r²SCAN and r²SCAN+rVV10 run on ordered YAgTe₁.₅Se₀.₅ (Cm, monoclinic) (remark: signs depend on the cell's orientation) finished: optical-phonon contribution to the Pockels tensor element r33 = -1.25 pm/V, optical-phonon contribution to the Pockels tensor element r11 = 0.74 pm/V, optical-phonon contribution to the Pockels tensor element r51 = -0.72 pm/V, optical-phonon contribution to the Pockels tensor element r53 = -0.32 pm/V, optical-phonon contribution to the Pockels tensor element r31 = -0.24 pm/V, optical-phonon contribution to the Pockels tensor element r23 = -0.50 pm/V
DFT-PBEsol run on CaMgPN₃ (Cm, monoclinic), periodic 1/1 multilayer finished: E_f = -1.07 eV per atom
r²SCAN+U run on Na₂CuMnCl₆ (P1, triclinic) finished: volume per atom = 24.5 A^3/atom
DFT-r2SCAN run on LaMnGe (P4/nmm, tetragonal) finished: ρ_calc = 6.45 g/cm³, cohesion energy = 4.36 eV per atom
r²SCAN+rVV10 with HSE06 band edges run on LiNb₆Cl₁₉ (Pmma, orthorhombic), fluorine replacing chlorine, 2f site at (0.25, 0.5, 0.58), at the chemical potential limit giving the lowest defect formation energy finished: formation energy with the Fermi level at midgap = 0.56 eV
DFT-r2SCAN run on Fe₄As₃PSe₄ (P-1, triclinic), 40% unlike-species pairs, P-1 ordering finished: volume per atom = 15.4 A^3/atom
DFT-r2SCAN run on ordered AgAlSe₀.₅S₁.₅ (C2, monoclinic) finished: largest longitudinal component of the piezoelectric stress tensor in any direction = 0.31 C m⁻², maximum longitudinal piezoelectric strain coefficient = 6.4 pC/N, maximum piezoelectric strain constant in shear = 15.4 pC/N, magnitude of the piezoelectric charge constant under hydrostatic pressure = 0.2 pC/N, largest longitudinal piezoelectric voltage constant = 87.5 mV m/N, highest electromechanical coupling constant K² (thickness mode) = 1.3 %
DFT-r2SCAN run on Na2BeGeO4 (P21/c), (10-2) surface, ending in Na over O, from the bulk band edges finished: surface electron affinity (EA) = 0.97 eV
DFT-r2SCAN run on CdPb₄S₄Se (R3m, rhombohedral) finished: E_f = -0.67 eV per atom
evGW0@r²SCAN run on RbBiS₂ (R3m, rhombohedral) finished: calculated energy band gap = 2.28 eV [experimental value: RbBiS2 (R-3m): band gap = 1.36 eV (300 K, thermal gap)]
r²SCAN+rVV10 with HSE06 band edges run on calcium fluoride (111) (Fm-3m) covered by bismuth (0001) (R-3m) (remark: this method failed a lab check: a barrier's change between two metals on one substrate) finished: n-type Schottky barrier height = 3.63 eV, p-type Schottky barrier height = 5.86 eV
DFT-r2SCAN run on NaCu(SO₄)F (C2/c, monoclinic) (remark: without LO-TO splitting) finished: highest optical phonon frequency at Γ = 1191 cm^-1
DFT-r2SCAN run on FeCo₂Ir (Fm-3m, cubic) finished: per-atom electron population of the occupied Fe(3d) states = 6.6, mean energy of the filled iron 3d states measured from the Fermi level = -3.38 eV, per-atom electron population of the occupied Co(3d) states = 7.6, mean energy of the filled cobalt 3d states measured from the Fermi level = -3.30 eV, per-atom electron population of the occupied Ir(5d) states = 8.1, mean energy of the filled iridium 5d states measured from the Fermi level = -3.70 eV
r²SCAN+U run on Mn4SnO8 (C2/m) finished: logarithmic volume derivative of the magnetic moment = 0.11, bulk modulus of elasticity = 56.7 GPa
DFT-r2SCAN run on NpSi (Cmcm, orthorhombic) finished: calculated energy band gap = 0.00 eV
MACE-MPA-0 (machine-learned potential) run on ZrPd₃Au₂ (Cmmm, orthorhombic), (001) biaxial strain, ε = -1% (remark: without LO-TO splitting) finished: highest optical phonon frequency at Γ = 185 cm^-1